Computed values

[r²SCAN] ThCr2Si2 (space group #139): electronic DOS at the Fermi energy = 0.33 per eV per atom
[Boltzmann equation in PET-MAD, on a structure that the potential relaxed and DFT didn't] two-layer pseudowollastonite (CaSiO3), temperature: 300: wave-like tunneling fraction of κ_L at 300 K from the Boltzmann transport equation with a machine learning potential = 46.67 %, relative weight of the four-phonon channel in the scattering of phonons that carry heat, from MLIP-based Boltzmann transport at 300 K = 13.7 %, mean free path above which phonons carry half of the heat at 300 K (Boltzmann transport, machine-learned potential) = 6.1 nm, lattice thermal conductivity along the a axis at 300 K from the Boltzmann transport equation with a machine learning interatomic potential = 1.55 W/(m K), lattice thermal conductivity along the b axis at 300 K from the Boltzmann transport equation with a machine-learning potential = 1.39 W/(m K), lattice thermal conductivity along [001] at 300 K obtained by solving the BTE with MLIP force constants = 1.60 W/(m K); vs measured: CaSiO3 (wollastonite, P-1): thermal conductivity 4.03 W/(m K) (polycrystal, 298 K, average over crystal orientations), thermal conductivity 2.5 W/(m K)
[r²SCAN] Y2NiAg3 (space group #25): colour parameter L* = 81, a* (CIELAB colour) = 2, CIELAB b* = 2, CIELAB chroma C* = 3
[GGA-PBEsol] ordered Zn0.5Hg0.5S (space group #122) (remark: doubtful): static dielectric constant κ = 15
[HSE] SiO2 (space group P21/c): electronic dielectric constant = 2.17, real part of the refractive index = 1.47, birefringence magnitude = 0.004, optical reflectivity at photon energies below E_g = 0.037, electronic polarisability = 2.87 Å³ per formula unit; vs measured: SiO2 (amorphous): electronic permittivity 2.25; SiO2 (amorphous, fused quartz): refractive index 1.46 (visible); SiO2 (quartz, P3121): size of the birefringence 0.009 (amethyst quartz)
[GGA-PBEsol] ScTiAg4 (space group P4/mmm): D(E) averaged from about 0.2 eV below to about 0.2 eV above E_F = 0.453 states/eV per atom, spin polarization ratio near the Fermi energy = 15.76 %, largest single-site spin moment (m_max) = 0.367 Bohr magnetons
[r²SCAN] Si5C2N4 (space group P31m), (21-30) surface (remark: may be polar): surface formation energy = 3.0 J/m2
[r²SCAN] LiTlTiF6 (space group P312): CBM effective mass = 47.00 m0
[r²SCAN+rVV10] Sn(100) covered by PtSn(10-10), coincidence cell 3: work per unit area to separate the interface into two free surfaces = 1.42 J/m2, shortest interatomic distance across the interface = 2.72 Å, junction contact potential = 0.444 eV
[r²SCAN+U+rVV10] Tl2Mn3Br8 (space group #12): mean Bader effective charge Q_B of Tl = 0.71 e, mean Bader effective charge Q_B of Mn = 1.36 e, mean Bader effective charge Q_B of Br = -0.69 e
[r²SCAN+rVV10] PbSe(100) covered by RuAl(110): shortest interatomic distance across the interface = 2.48 Å
[HSE06+D3] CuIn3Se5 (space group #1): heat of formation = -0.6 eV per atom
[r²SCAN] Zr3Ti4As4 (space group #71): interband contribution to ε_2 at 0.5 eV = 42, interband contribution to ε_2 at 0.75 eV = 37, interband contribution to ε_2 at 1 eV = 31, interband contribution to ε_2 at 1.25 eV = 29, interband contribution to ε_2 at 1.5 eV = 26, interband contribution to ε_2 at 2 eV = 19
[GGA-PBEsol] CmPd3 (space group #221), uniaxially strained by +3% along [110]: total magnetic moment per atom = 0.0 μ_B/atom
[r²SCAN] La2Mg3Ni2Zn (space group #8): compression modulus = 58 GPa
[r²SCAN] RbCr3S5 (space group C2/m) (remark: the magnetic order is undecided): total magnetic moment per atom = 0.0 μ_B/atom
[GGA-PBEsol] YTaO4 (space group #109): heat of formation = -3.3 eV per atom; vs measured: YTaO4 (M' monoclinic, P2/c): formation enthalpy -2067 kJ/mol (powder, 298 K, oxide melt solution calorimetry with literature oxide enthalpies)
[r²SCAN] BaAg2GaAl (space group #44): Ba 5d partial density of states at the Fermi level per eV per Ba atom = 0.44, Ag 4d partial density of states at the Fermi level per eV per Ag atom = 0.046, Ga 4s partial density of states at the Fermi level per eV per Ga atom = 0.035, Ga 4p partial density of states at the Fermi level per eV per Ga atom = 0.47, Al 3p partial density of states at the Fermi level per eV per Al atom = 0.38
[r²SCAN+rVV10] K2PaU2Se6 (space group #12): heat of formation = -1.6 eV per atom
[r²SCAN] Ag6Ga2Al (space group #2): width of the energy range where the principal components of Re ε differ in sign = 0.00 eV, mean interband ε″ (800–2500 nm) = 46
[r²SCAN with HSE06 band edges] Aurivillius-phase Bi2W2O9 (space group #60), v_W defect: 300 K emission peak width (FWHM) for capture of a CBM electron by the -5 charge state = 0.63 eV
[r²SCAN+rVV10 with HSE06 band edges] CuHg2AlTe4 (space group #31), v_Al defect, growth conditions most conducive to defect formation (remark: further charges may be stable): defect formation energy at the valence band maximum (q = +1) = 1.58 eV, defect formation energy at the valence band maximum (q = -1) = 1.86 eV, defect formation energy at the valence band maximum (q = -2) = 2.09 eV, defect formation energy at the valence band maximum (q = -3) = 2.55 eV
[r²SCAN] zinc-blende AlAs (space group F-43m), Al vacancy (remark: v_Al can rearrange into a lower defect): E(-/0) - E_VBM = 0.57 eV, E(2-/-) - E_VBM = 0.87 eV, E(3-/2-) - E_VBM = 1.20 eV
[r²SCAN] Hf3O3N2 (space group #8): Fröhlich coupling constant α for electrons = 2.28, electron polaron stabilization energy = 190 meV, hole Fröhlich coupling constant = 2.47, E_b (hole polaron) = 207 meV, ⟨ħω_LO⟩ = 82 meV